DFT results

crystal; symmetry; case; method; remark; result; experiment
Li2TlGaSe4; I-4; -; r²SCAN+rVV10; -; "gap slope with pressure 52.8 meV/GPa; theoretical gap slope with log volume -1.93 eV; theoretical least direct gap slope with log volume -1.93 eV; hydrostatic bulk modulus 36.6 GPa"; -
SrBiCuOSe2; P21/m, #11; -; r2SCAN; -; "elastic constant (C44) 28.7 GPa; elastic constant (C55) 23.1 GPa; elastic constant (C66) 21.4 GPa; elastic constant (C15) -3.7 GPa; elastic constant (C25) -5.9 GPa; elastic constant (C35) 8.2 GPa"; -
Pnma YF3(101) on I4/mcm TlInSe2(100); -; -; r²SCAN+rVV10 with HSE06 band edges; -; valence offset (film less substrate) -5.66 eV; -
ordered Hf1.5Zr1.5Rh2Cu; I4/mmm, #139; -; HSE06; -; formation energy -0.68 eV per atom; -
LiBaLaTe3; Cmcm, #63; -; r²SCAN+rVV10 shifted to the HSE06 gap; -; "theoretical onset above band gap 0.58 eV; onset of direct absorption at 10 per μm 3.04 eV; direct absorption at 589 nm 0.14 per μm; efficiency of an ideal solar cell 0.5 μm thick by direct absorption 12.3 %"; -
RbMn2PuI8; P-3; -; r²SCAN+U; -; "electrons per atom (filled shells, Rb 4p) 6.0; band centre from the valence band top (filled shells, Rb 4p) -10.78 eV; electrons per atom (filled shells, Mn 3d) 5.2; band centre from the valence band top (filled shells, Mn 3d) -3.94 eV; electrons per atom (filled shells, Pu 6d) 2.0; electrons per atom (filled shells, Pu 5f) 5.3"; -
NaAgGe2H6; Pm, #6; -; HSE06; -; theoretical smallest direct gap 2.861 eV; -
B19 TiAu; Pmma; (100) surface, 4.6 Å film; HSE12s; doubtful: it includes the strain energy of another functional's geometry; surface energy 1.43 J/m²; -
Mn2CoAl; F-43m, #216; Na substitutional on Mn (next to 4 Co and 4 Mn), 1 of 16 replaced; HSE06; doubtful: the moment doesn't fit the electron count, so bands are partly filled on this k-mesh; "theoretical gap between filled and empty levels 0.000 eV; net spin moment of the cell 62.25 μB; largest spin moment on one atom 3.798 μB"; -
La5Pt4Au; Immm, #71; -; r2SCAN; -; "permittivity at 633 nm (ε1) -23; permittivity at 633 nm (ε2) 20"; -
BaFeAs2; Imm2, #44; -; r2SCAN; -; "density 5.81 g/cm³; energy above competing phases 30 meV/atom; cohesive energy 3.87 eV/atom"; -
γ-tellurium(IV) oxide; -; [100] axis strained by -3.6%, remaining dimensions unchanged; r2SCAN; -; "lowest optical phonon at the zone centre (negative if imaginary) 59.54 cm⁻¹; mean electronic relative permittivity 4.754; long-wavelength refractive index (mean over directions) 2.180"; "unstrained TeO2 (P41212): refractive index 2.35; unstrained TeO2 (alpha, tetragonal paratellurite, P41212): electronic permittivity 5.38 (single crystal, along c, 300 K, FT-IR reflectance)"
amorphous Ca2La2O5 on 4H-SiC; -; -; r²SCAN with hybrid band edges; a learned potential made the glass; hole barrier 2.06 eV; -
CuAl; Pm-3m, #221; -; r2SCAN; -; "lattice constant a 2.957 Å; density 5.815 g/cm³; mean distance to the nearest neighbour 2.561 Å; shortest distance from Cu to its first shell of neighbours 2.561 Å; longest distance from Cu to its first shell of neighbours 2.561 Å"; CuAl (η, C2/m): density 5.31 g/cm³
MnPd10; C2/m; -; r2SCAN; -; "elastic constant (C11) 267 GPa; elastic constant (C12) 153 GPa; elastic constant (C13) 110 GPa; elastic constant (C22) 225 GPa; elastic constant (C23) 151 GPa; elastic constant (C33) 268 GPa"; -
Sr2HfZr2O8; C2/m, #12; -; rVV10; doubtful: it includes the strain energy of another functional's geometry; formation energy -3.54 eV per atom; -
CaMg2Ag2; I4/mmm, #139; -; HSE06; -; bulk modulus 43 GPa; -
Ta2O5(CO2); P21/c; -; r²SCAN+rVV10; -; theoretical band gap 2.44 eV; -
Ru3Al2Si3; P-1; Dy on Ru's site, site 2i at 0.04 0.29 0.42; r²SCAN with HSE06 band edges; -; "unpaired electrons outside 4f shells (charge +1) 0.00; unpaired electrons outside 4f shells (charge 0) 1; unpaired electrons outside 4f shells (charge -1) 0.00"; -
HfNiGe2; P4/nmm, #129; -; r2SCAN; -; "colour CIELAB (L*) 79; colour CIELAB (a*) 1; colour CIELAB (b*) 6; colour CIELAB (C*) 6"; -
gallium monosulfide (GaS); R3m, #160; -; PBEsol on HSE06 bands + spin-orbit coupling; -; "hole mobility at 300 K (in the basal plane) 20.96 cm²/(V s); hole mobility at 300 K (along c) 158.9 cm²/(V s); hole mobility at 300 K (in the strained plane, on average) 20.96 cm²/(V s); hole mobility at 300 K (normal to the strained plane) 158.9 cm²/(V s)"; GaS (P63/mmc): hole mobility 80 cm²/(V s) (295 K), hole mobility 80 cm²/(V s)
CaAgSb; Pnma, #62; for T = 300 K; r2SCAN; -; "lattice thermal conductivity within one 100 nm grain (a) 0.53 W/(m K); lattice thermal conductivity within one 100 nm grain (b) 0.50 W/(m K); lattice thermal conductivity within one 100 nm grain (c) 0.52 W/(m K)"; -
Li3CrV2O6; C2/m, #12; -; HSE06; -; "free path beyond which half of the heat is carried at 300 K by the Boltzmann equation in HSE06 18.4 nm; share of the heat-carrying phonons' scattering that is by four-phonon collisions at 300 K by the Boltzmann equation in HSE06 12.5 %"; -
Zr3InN; C2/m, #12; -; r2SCAN; -; "mean Bader basin volume (Zr) 17.7 Å³; mean Bader basin volume (In) 28.0 Å³; mean Bader basin volume (N) 12.3 Å³"; -